DFT results

| Crystal | Space group | System | Functional | Result | experiment |
|---|---|---|---|---|---|
| cubic lithium sulphide | - | - | PBE | theoretical smallest direct gap 4.216 eV | - |
| Ga2AlPAs2 | Imm2 | - | PBE | lattice constant a 4.008 Å; lattice constant b 4.010 Å; lattice constant c 16.95 Å; density 4.234 g/cm³; mean distance to the nearest neighbour 2.441 Å; shortest distance between two atoms 2.405 Å | - |
| PdInSn | Pnma | - | r2SCAN | share of sunlight that a flat surface absorbs 29 %; plasmonic quality −ε1/ε2 at 633 nm 0.06; reflectance at 633 nm 58 %; transmittance of daylight through a film 10 nm thick 15 %; contrast of the reflectance between polarisations at 633 nm 4 points | - |
| AlPNCl₅ | P1̄ | - | r2SCAN+rVV10 | volume 25.8 Å³ per atom | - |
| Li₂ZrTeO₆ | R3 | - | r2SCAN, of the electrons alone, at long wavelengths | refractive index 1.990; birefringence 0.042 | - |
| fcc iridium | - | +1.5% biaxial strain in the (001) plane | PBEsol | volume 14.3 Å³ per atom | unstrained Ir (Fm-3m): volume = 14.15 Å³/atom (diffraction) |
| hafnium disulphide | R3̄m | - | r2SCAN+D4 | theoretical band gap 1.37 eV | HfS2 (1T octahedral layered, P-3m1): band gap = 1.96 eV |
| cesium chloride | F4̄3m | - | PBEsol | theoretical smallest direct gap 4.761 eV | CsCl (Pm-3m): band gap = 8.3 eV |
| CsOs₂P₂ | I4/mmm | no spin | r2SCAN | bulk modulus 57 GPa | - |
| K2CoMnO4 | C2221 | - | r2SCAN | net moment 0.00 μB per atom | - |
| BaZnTh₂N₄ | R3̄m | - | r2SCAN+rVV10 | density 7.36 g/cm³; cohesive energy 5.54 eV/atom; states at Fermi level 0.526 per eV per atom | - |
| VW4S8Cl2 | P3m1 | - | r2SCAN+rVV10 | net moment 0.00 μB per atom | - |
| RbIrSn4 | I4/mcm | (001) surface, another cut | PBE | surface energy 0.30 J/m² | - |
| Tm₄RhHg₃ | P4/mmm | - | PBEsol | mean linear thermal expansion at 300 K in the full quasi-harmonic approximation by PBEsol 17.8 10⁻⁶/K; share of the positive part of the expansion at 300 K that modes with a negative Grüneisen parameter cancel, by PBEsol 0.0 % | - |
| lead(II) iodide | - | atomically thin sheet, two layers, turned 180°, I over a deeper I | revPBE+D3 | electron affinity 3.73 eV | - |
| Ge3SnSi2N8 | Pm | - | HSE06 | theoretical band gap 3.62 eV | - |
| BaPt₂Be₂ | I4/mmm | - | PBE | density 9.78 g/cm³; energy above competing phases 140 meV/atom; cohesive energy 4.62 eV/atom; states at Fermi level 0.40 per eV per atom | - |
| calcium imide | R3m | gap: HSE06, wavelength: 589, thickness: 500 | r2SCAN | theoretical Kane energy of the transition across the least direct gap 1.45 eV | - |
| Mg3Sn | P63/mmc | (0001) surface, 12.9 Å film | PBEsol | theoretical band gap 0.00 eV | - |
| zincblende zinc sulphide | - | +4.5% shear strain between [001] and [110] | PBEsol | mean distance to the nearest neighbour 2.306 Å; shortest distance from S to its first shell of neighbours 2.306 Å; longest distance from S to its first shell of neighbours 2.330 Å | - |
| lanthanum oxyfluoride | R3̄m | on the lattice of YOF | PBEsol | mean distance to the nearest neighbour 2.298 Å; mean distance from the La site to its 8 nearest neighbours 2.330 Å | - |
| Ag₂ZrBr₆ | P3̄1m | - | r2SCAN+rVV10 | energy of formation -1.05 eV per atom | - |
| Li2PdGa | F-43m | - | r2SCAN | shear modulus 30 GPa; Young's modulus 80 GPa | - |
| Ba₂ZnTeO₆ | Fm3̄m | - | r2SCAN+rVV10 | net moment 0.00 μB per atom | - |
| Sr₂YV₃O₈ | P4/mmm | - | r2SCAN | theoretical gap between filled and empty bands at the mesh's k-points, which can be wider than the band gap (0 if under 0.1 eV) 0.00 eV | - |
| Co₃InC | Pm3̄m | - | PBE | net moment 0.00 μB per atom | - |
| PbAc2I2 | R-3m | - | rev-vdW-DF2 | density 6.92 g/cm³ | - |
| KGdRu4Ge4 | P4/mmm | - | PBE | volume 19.8 Å³ per atom | - |
| Li₆Ni₂N₃ | Amm2 | - | r2SCAN | density 2.71 g/cm³; energy above competing phases 32 meV/atom; cohesive energy 3.40 eV/atom; states at Fermi level 0.28 per eV per atom | - |
| PbHgF₆ | P312 | - | HSE06 | theoretical least direct gap 3.42 eV | - |
| Li₅Cu₂Ge₂ | P3̄m1 | - | r2SCAN | density 4.11 g/cm³; energy above competing phases -4 meV/atom; cohesive energy 2.92 eV/atom; states at Fermi level 0.13 per eV per atom | - |
| calcium scandate | Pnma | - | r2SCAN | energy of formation -3.69 eV per atom | - |